Calculated properties

Calculations on InAl2P2As [I-4m2] with PET-OMAD-S (machine-learned potential) yield a lowest zone-center optical phonon frequency (negative if imaginary) of 73.70 cm-1, an average linear thermal expansion coefficient at 300 K of 3.579 10⁻⁶/K, a Grüneisen parameter at 300 K of 0.481, an isobaric heat capacity at 300 K of 131.58 J/(mol K) and a standard entropy at 298.15 K of 165.66 J/(mol K).
With DFT (PBEsol), we obtain for 2H-AgGaO2 [P63/mmc] a lowest zone-center optical phonon frequency (negative if imaginary) of 39.62 cm-1, an average linear thermal expansion coefficient at 300 K of 8.076 10⁻⁶/K, a linear thermal expansion coefficient perpendicular to the c axis at 300 K of 10.24 10⁻⁶/K, a CTE ∥ c at 300 K of 3.747 10⁻⁶/K, a Grüneisen parameter at 300 K of 1.318 and an isobaric heat capacity at 300 K of 80.64 J/(mol K).
Experiment gives FeSi (P213) a linear thermal expansion coefficient of 15.7 10⁻⁶/K (polycrystal, 273 K, dilatometry), a heat capacity of 11.6 cal/(mol K) (293 K) and a standard entropy of 44.7 J/(mol K) (298 K). With DFT (PBEsol), we obtain for epsilon-FeSi [P2₁3] a lowest zone-center optical phonon frequency (negative if imaginary) of 212.6 cm-1, an average linear thermal expansion coefficient at 300 K of 6.909 10⁻⁶/K, a Grüneisen parameter at 300 K of 1.565, an isobaric heat capacity at 300 K of 41.48 J/(mol K) and a standard entropy at 298.15 K of 36.76 J/(mol K).
Calculations on antifluorite Na₂Se with PET-OMAD-S (machine-learned potential) yield an average linear thermal expansion coefficient at 300 K of 31.20 10⁻⁶/K, a Grüneisen parameter at 300 K of 1.448, an isobaric heat capacity at 300 K of 74.94 J/(mol K) and a standard entropy at 298.15 K of 113.34 J/(mol K).